Computed values

Compound & Space group & Case & expt. & Method & Remark & Result \\
\hline
Pt5Mn3 & Cmmm & - & - & r²SCAN + spin-orbit coupling & - & spin magnetization μ₀M 0.42 T \\
V2B3 & Cmcm & T = 600 K & - & r2SCAN & - & cutoff frequency for 50% of the phonon heat transport 143 cm⁻¹; cutoff frequency for 90% of the phonon heat transport 248 cm⁻¹ \\
PaRb3F8 & I4/mmm & - & - & r2SCAN & - & number of 2p electrons per fluorine atom in filled states 5.5; fluorine 2p band centre (filled states only, valence band top at zero) -1.12 eV \\
CuSrLiF6 & P312 & +0.75% [1-100] uniaxial strain & - & SevenNet-0 (machine-learned potential) & - & softest optical mode frequency at q = 0 (negative if unstable) 82.51 cm⁻¹ \\
Ga2AgCuV4 & Pm & - & - & LDA & doubtful: it includes the strain energy of another functional's geometry & ΔE_mix vs. P21/m V2CuGa and P21/m V2AgGa 12.09 meV/atom \\
B2 CoTi & Pm-3m & - & shear modulus 54 GPa, Young's modulus 143 GPa, bulk modulus 154 GPa & r2SCAN & - & rigidity modulus 89.8 GPa; modulus of elasticity 227 GPa; ν 0.26; density ρ 6.65 g cm⁻³; bulk modulus under hydrostatic loading 161 GPa; universal anisotropy factor AU 0.00 \\
Zr2Co3Al & P63/mmc & - & - & r2SCAN & - & average partial charge on zirconium by Bader partitioning 1.35 e; average partial charge on cobalt by Bader partitioning -1.31 e; average partial charge on aluminum by Bader partitioning 1.23 e \\
TiMnBa2O6 & R-3m & T = 300 K & - & r²SCAN+U & - & median MFP of heat-carrying phonons 45 nm; median group velocity of heat-carrying phonons 3.1 km s⁻¹; τ_median of heat-conducting phonons 13 ps \\
Pt2Pd2SeS3 & P-4m2 & - & - & r2SCAN & - & unscreened plasma frequency 0.37 eV; Fermi velocity vF (rms) 1.42 ×10⁵ m/s; ρ·λ 563 ×10⁻¹⁶ Ω m²; plasma frequency along the direction where it is lowest 0.28 eV; maximum plasma frequency 0.41 eV; product of bulk resistivity and mean free path (ρ0λ) along the optimal axis 483 ×10⁻¹⁶ Ω m² \\
Ga2Nb3 & P4/mbm & - & - & r2SCAN & - & density ρ 8.29 g cm⁻³; E_hull (compound itself excluded from the hull) -34 meV/atom; E_coh per atom 5.43 eV per atom; D(EF) 0.37 per eV per atom \\
SiH3I & P21/c & - & - & r²SCAN+rVV10 & - & slope of Eg versus pressure -260 meV/GPa; computed slope of Eg versus the natural logarithm of volume 2.05 eV; computed volume deformation potential of the minimum direct band gap 0.50 eV; bulk modulus under hydrostatic loading 7.9 GPa \\
RuMo3Nb4 & Pmmm & - & - & the RPA on formation and cohesion (on r²SCAN's orbitals) & - & RPA atomization energy per atom 6.89 eV per atom; energy of formation from the elements within the RPA -0.21 eV per atom \\
AlGa2ScO6 & C2/c & T = 600 K & - & r2SCAN & - & lattice thermal conductivity (κl) along [100] 5.0 W m⁻¹ K⁻¹; b-axis lattice thermal conductivity 5.4 W m⁻¹ K⁻¹; lattice thermal conductivity along [001] 7.5 W m⁻¹ K⁻¹ \\
BaMgPF & P4/nmm & at 300 K & - & r2SCAN & - & lattice thermal conductivity (κl) along [100] 7.2 W m⁻¹ K⁻¹; b-axis lattice thermal conductivity 7.2 W m⁻¹ K⁻¹; lattice thermal conductivity along [001] 3.2 W m⁻¹ K⁻¹ \\
AgNaK2F4 & P2/m & - & - & r2SCAN & - & computed direct gap Eg^dir 3.14 eV \\
CdAm6Si2S14 & P3 & - & - & r2SCAN & - & average partial charge on cadmium by Bader partitioning 0.91 e; average partial charge on americium by Bader partitioning 1.79 e; average partial charge on silicon by Bader partitioning 2.72 e; average partial charge on sulfur by Bader partitioning -1.22 e \\
AlIn7As8 & F-43m & Si-for-Al substitution (Si_{Al}) & - & HSE06 & - & transition level ε(+/0) measured from the VBM 0.69 eV; transition level ε(+/0) measured down from the CBM 0.00 eV \\
IrCa3Sr6 & Cmcm & - & - & r2SCAN & - & ΔEf -0.1 eV per atom \\
Ga8As3Sb5 & P1 & neutral As vacancy defect (Vac_{As}) (site 1 of 3), calculated in a cell of 32 atoms & - & MS-B86bl & - & average DOS within approximately ±0.4 eV of the Fermi level 0.121 states/eV per atom \\
BiAgBa3O6 & R-3c & - & - & r2SCAN & - & me* (∥ ab) 0.55 m_0; electron effective mass along [001] 0.47 m_0 \\
TiNbSb & Pnma & - & - & PET-OMat-S (machine-learned potential) & - & bulk elastic modulus 128 GPa \\
ZnErCsSe3 & Cmcm & - & - & r²SCAN+D3 & - & ΔEf -1.7 eV per atom \\
Cu3Ag5 & Cm & - & - & LDA & - & average DOS within approximately ±0.4 eV of the Fermi level 0.287 states/eV per atom \\
BaCuSi2 & R-3m & - & - & SCAN & - & average DOS within approximately ±0.2 eV of the Fermi level 0.332 states/eV per atom \\